Computed values

| crystal | space group | method | remark | result | lab value |
|---|---|---|---|---|---|
| melilite Sr2CoGe2O7 | - | HSE06 | - | theoretical min. direct gap 3.46 eV | - |
| NaAl(CN2)2 | Pbcn | B3LYP | - | theoretical min. direct gap 5.33 eV; density ρ 2.42 g cm⁻³; energy above the lowest-energy combination of other phases 27 meV per atom | - |
| cinnabar HgTe | P3121 | HSE06 | - | theoretical min. direct gap 1.19 eV; theoretical Eg (with SOC) 0.90 eV | HgTe (F-43m): band gap = 0 eV (a semimetal, at an unstated temperature); HgTe (zincblende, F-43m): band gap = 0.0 eV (298 K, zero-gap, direct) |
| Li3NbO4 | Pmn21 | HSE06 | - | theoretical min. direct gap 7.12 eV; theoretical Eg (with SOC) 6.93 eV | - |
| CrSb2S4Br | C2/m | HSE06 | - | theoretical min. direct gap 1.77 eV; theoretical Eg (with SOC) 1.74 eV | - |
| NaLiZn2F8 | C2/m | HSE06 | - | theoretical min. direct gap 2.30 eV | - |
| BeGeN2 | Pmc2_1 | HSE06 | - | theoretical min. direct gap 4.86 eV; density ρ 4.99 g cm⁻³; energy above the lowest-energy combination of other phases -152 meV per atom | band gap = 4.9 eV (powder, diffuse reflectance) |
| Na5InI6 | C2/m | r2SCAN+rVV10 | - | theoretical min. direct gap 3.39 eV; theoretical Eg (with SOC) 3.26 eV | - |
| Cu2FeSiSe4 | I-42m | r2SCAN | - | theoretical min. direct gap 0.84 eV | - |
| CsAg2CuS2 | C2/m | HSE06 | - | theoretical min. direct gap 3.16 eV; theoretical Eg (with SOC) 2.63 eV | - |
| LiPbAs | R-3m | HSE06 | - | theoretical min. direct gap 0.12 eV; theoretical Eg (with SOC) 0.10 eV; theoretical smallest same-k valence-to-conduction gap with SOC 0.13 eV | - |
| PrNdN2 | R-3m | r2SCAN | 4f levels left out | theoretical min. direct gap 0.19 eV | - |
| SrFeO2Br | C2/m | HSE06 | - | theoretical min. direct gap 3.64 eV | - |
| orthorhombic LaScO3 | Pnma | r2SCAN | - | theoretical min. direct gap 4.50 eV | band gap = 6.0 eV (onset of optical conductivity) |
| K2YNpTe4 | P2/m | HSE06 | - | theoretical min. direct gap 1.81 eV | - |
| Rb4Nb2Si8O23 | P-1 | HSE06 | - | theoretical min. direct gap 5.73 eV; theoretical Eg (with SOC) 5.72 eV | - |
| AgZnCoF6 | Cc | HSE06 | - | theoretical min. direct gap 1.86 eV | - |
| Y2AlTeSeBr3Cl2 | P-1 | HSE06 | - | theoretical min. direct gap 3.66 eV | - |
| SrAl2O(BO3)2 | R32 | HSE06 | - | theoretical min. direct gap 6.42 eV; theoretical Eg (with SOC) 6.39 eV | - |
| In(NO3)3·5H2O | C2/c | HSE06 | - | theoretical min. direct gap 5.75 eV; theoretical Eg (with SOC) 5.73 eV | - |
| Co2ZrO4 | I4_1/a | HSE06 | - | theoretical min. direct gap 2.71 eV; theoretical Eg (with SOC) 2.71 eV | - |
| CaMn2O4 | Pbcm | r2SCAN+U | - | theoretical min. direct gap 2.26 eV | - |
| CuC8H16S4Br | I4 | HSE06 | - | theoretical min. direct gap 3.99 eV; theoretical Eg (with SOC) 3.88 eV | - |
| Cu4PtO5 | P2/m | HSE06 | - | theoretical min. direct gap 2.12 eV; theoretical Eg (with SOC) 2.00 eV | - |